{"compound": "struvite-type TlMgAsO₄·6H₂O", "method": "r2SCAN meta-GGA", "refractive index for polarisation parallel to the a-axis": 1.617, "index of refraction for b-polarized light": 1.624, "index of refraction for c-polarized light": 1.626}
{"compound": "Hf₂Ni₃Sn₂", "space_group": "R3m, no. 160", "method": "r2SCAN meta-GGA", "incompressibility [GPa]": 150}
{"compound": "MgBeSe₂", "space_group": "I4̄2d, no. 122", "method": "r2SCAN meta-GGA", "highest LO frequency of the IR-active modes [cm-1]": 510}
{"compound": "Sr2ScPd3Sb4", "space_group": "P-4m2", "method": "r2SCAN meta-GGA", "magnitude of e²qQ/h at the Sc site [MHz]": 1.96, "highest nuclear quadrupole resonance frequency of scandium [MHz]": 0.419}
{"compound": "NaNd3GeS7", "space_group": "P63", "system": "(11-20) surface, ending in Nd over S, from the bulk band edges", "method": "r2SCAN meta-GGA", "remark": "4f levels left out", "surface electron affinity [eV]": 2.40}
{"compound": "C22H12S2", "space_group": "P21", "method": "r²SCAN+rVV10", "cell volume per atom [Å³/atom]": 10.2, "observed": "volume 10.66 Å³/atom (293 K, diffraction)"}
{"compound": "GeO₂", "space_group": "I4̄2d, no. 122", "method": "r2SCAN meta-GGA", "E_hull [meV atom⁻¹]": 73, "cohesion energy [eV/atom]": 4.93, "mass per unit volume [g/cm3]": 3.62, "observed": "GeO2 (phase not stated): cohesive energy 5.01 eV per atom (heats of formation); GeO2 (α, tetragonal, P42/mnm): density 6.239 g/cm³ (293 K)"}
{"compound": "FeIr₂Zn", "space_group": "R3̄m, no. 166", "system": "parallel spin alignment", "method": "DFT-LDA", "magnetization M [Bohr magnetons per atom]": 0.66}
{"compound": "La₄Pb₂O", "space_group": "I4/mmm, no. 139", "method": "r2SCAN meta-GGA", "photon-energy span of the hyperbolic band [eV]": 0.00, "chroma C*": 0.0, "L*": 71, "a* (+ red, − green)": 0.00, "b* (yellowness/blueness)": 0.0, "lowest plasma energy ħω_p over all polarisations [eV]": 1.88}
{"compound": "orthorhombic LaInO₃", "system": "for T = 600 K", "method": "r2SCAN meta-GGA", "cutoff frequency for 50% of the phonon heat transport [cm-1]": 55, "cutoff frequency for 90% of the phonon heat transport [cm-1]": 266}
{"compound": "Ba₂Mg₆Ge₃", "space_group": "P31m, no. 157", "method": "optB86b-vdW", "electronic density of states near the Fermi level (within about 0.4 eV) [states/eV per atom]": 0.390}
{"compound": "ScTaAg", "space_group": "P4/nmm, no. 129", "method": "r2SCAN meta-GGA", "average QTAIM charge of Sc [e]": 1.47, "average QTAIM charge of Ta [e]": -0.55, "average QTAIM charge of Ag [e]": -0.92}